Simulation summary

| compound | space group | system | expt. | theory | remark | result |
|---|---|---|---|---|---|---|
| Bi2SrLiI | P4/nmm | - | - | r2SCAN+rVV10 | - | solar-weighted absorptance of a planar surface 35 %; localized surface plasmon resonance quality factor −ε_1/ε_2 at 633 nm 3.69; reflectivity at 633 nm 69 %; visible light transmittance of a film 10 nm thick 81 %; reflectivity difference ΔR between polarisations at λ = 633 nm 70 points |
| SnNiCs2Cl6 | R-3m | - | - | r2SCAN+rVV10 | - | net magnetic moment μ 0.00 Bohr magnetons per atom |
| ZrTe3 (zirconium tritelluride) | P2_1/m | - | - | vdW-DF3-opt2 | - | E_exf 25.9 meV/Å^2 |
| Ca2VCo2Ge5 | Ibam | - | - | r²SCAN | - | crystal density 6.00 g cm⁻³; cohesive energy E_c 4.15 eV per atom; density of states at the Fermi level 0.50 per eV per atom |
| rock-salt BaTe | Fm-3m | - | volume = 42.62 Å³/atom (diffraction) | GGA-PBEsol | - | cell volume per atom 41.9 Å³/atom |
| cubic perovskite NbSrO3 | - | -3% uniaxial strain along [001] | unstrained NbSrO3 (Pnma): volume = 13.07 Å³/atom (diffraction) | GGA-PBEsol | - | cell volume per atom 12.7 Å³/atom |
| Fe2MnAs | P4/mmm | - | - | r²SCAN | - | net magnetic moment μ 2.19 Bohr magnetons per atom |
| ZnTe (zinc telluride) | F-43m | - | band gap = 2.26 eV (bulk) | DD-r2SCANH with spin-orbit coupling | - | calculated energy band gap 2.32 eV |
| Mg2SbN | P6_3/mmc | - | - | r2SCAN+rVV10, for the best-conducting or the mean polarisation | above a zero of ε1 at 3.35 eV that is too damped to count | lowest plasmon resonance energy (max-conductivity or avg. polarization) 16.80 eV |
| CuP4S3Br | P-1 | - | - | r2SCAN+rVV10 with independent particles and HSE06's gap, at 589 nm | - | birefringence Δn at 589 nm for a photon energy below the direct gap 0.259; real part of the refractive index at 589 nm (provided the direct gap exceeds the photon energy) 2.57 |
| UNBr | P4/nmm | - | - | the free ion's multiplets | - | 300 K effective moment of the f-block ion in the free-ion limit 3.7 Bohr magnetons |
| ZnSn5O6 | Pm | - | - | LDA | doubtful: it includes the strain energy of another functional's geometry | formation enthalpy -1.48 eV per atom |
| ceria (cerium dioxide) | Fm-3m | -1.5% biaxial strain in the (001) plane | unstrained CeO2 (Fm-3m): volume = 13.18 Å³/atom (298 K, diffraction) | r²SCAN | - | cell volume per atom 13.1 Å³/atom |
| Ag3Cu2Y | P6/mmm | - | - | r²SCAN | - | cell volume per atom 18.1 Å³/atom |
| CoZrBN | P4/nmm | - | - | r²SCAN | - | crystal density 7.20 g cm⁻³; cohesive energy E_c 6.42 eV per atom; density of states at the Fermi level 0.575 per eV per atom |
| TlIrNa2 | Fm-3m | - | - | r²SCAN | - | formation enthalpy 0.44 eV per atom |
| ThFr2I4Br2 | C2/m | no spin | - | r2SCAN+rVV10 | - | formation enthalpy -1.77 eV per atom |
| rutile-type silica | - | at 4 GPa | SiO2 (P42/mnm) at ambient pressure: Poisson's ratio = 0.217 (single crystal, Hill average of measured single-crystal constants); SiO2 (stishovite (rutile structure), P42/mnm) at ambient pressure: C13 = 203 GPa (298 K), C44 = 252 GPa (298 K); SiO2 (stishovite, P42/mnm) at ambient pressure: C33 = 775 GPa (Brillouin scattering), longitudinal speed of sound = 11.92 km/s (300 K), transverse speed of sound = 6.898 km/s (298 K, ultrasonic pulse) | GGA-PBEsol | - | elastic modulus C13 197.0 GPa; elastic modulus C33 737.4 GPa; elastic modulus C44 247.6 GPa; Poisson's ratio (Hill) 0.220; isotropic aggregate V_P 11.83 km s⁻¹; polycrystalline shear wave velocity 7.090 km s⁻¹ |
| MoWCaO7 | P1 | - | - | r²SCAN | - | net magnetic moment μ 0.00 Bohr magnetons per atom |
| ZrWN | P4/nmm | - | - | GGA-PBEsol | - | formation enthalpy -0.30 eV per atom |
| FeCrBAs | Pmn2_1 | on the lattice of CrFeBP | - | GGA-PBE | - | net magnetic moment μ 0.47 Bohr magnetons per atom |
| Li3AlF6 (lithium hexafluoroaluminate) | R-3 | - | - | r²SCAN | without LO-TO splitting | maximum zone-center phonon frequency (no LO-TO splitting) 597 cm⁻¹ |
| MnCaAsH | P4/nmm | - | - | r²SCAN | - | electron density-of-states effective mass 1.76 m₀; electron effective mass in the lightest direction 1.16 m₀; largest principal value of the conduction-band effective mass tensor 1.20 m₀; splitting between the lowest and next conduction bands at the conduction band minimum 0.00 eV; hole DOS mass 0.96 m₀; hole effective mass in the lightest direction 0.40 m₀ |
| NaMo2O4 | P21/m | - | - | r2SCAN+rVV10 | - | formation enthalpy -2.08 eV per atom |
| TaInSr2O6 | I4/m | - | - | HSE06, of the electrons alone, at long wavelengths | - | optical birefringence 0.021; refr. index 1.979 |
| NbTi2CN2 | I4/mmm | - | - | GGA-PBEsol | - | crystal density 6.371 g cm⁻³; ⟨d_NN⟩ 2.112 Å; length of lattice vector a 3.046 Å; lattice parameter c 12.85 Å; Nb-site bond length averaged over the 6 nearest neighbours 2.166 Å |
| ordered Ga0.5Al0.5N | P3m1 | +1.2% biaxial strain in the (0001) plane | - | GGA-PBEsol | - | out-of-plane strain normal to (0001) -0.622 % |
| alpha-tin | Fd-3m | - | a = 6.489 Å (α (gray tin, diamond cubic), 298 K), density = 5.85 g/cm³ (α (grey tin), 274 K) | GGA-PBEsol | - | length of lattice vector a 6.537 Å; crystal density 5.645 g cm⁻³; ⟨d_NN⟩ 2.831 Å |
| Co2LaGe2 | I4/mmm | - | - | r²SCAN | - | cell volume per atom 17.3 Å³/atom |
| CaTiO3 (calcium titanate) | R-3c | - | CaTiO3 (Pnma): volume = 11.18 Å³/atom (diffraction) | r²SCAN | - | cell volume per atom 11.2 Å³/atom |
| OsNiY2O6 | P2_1/c | - | - | r²SCAN | - | max. atomic moment 1.55 Bohr magnetons; magnetisation μ_0M 0.00 T |
| SrZn2As2 | P-3m1 | - | - | r²SCAN | - | cell volume per atom 22.4 Å³/atom |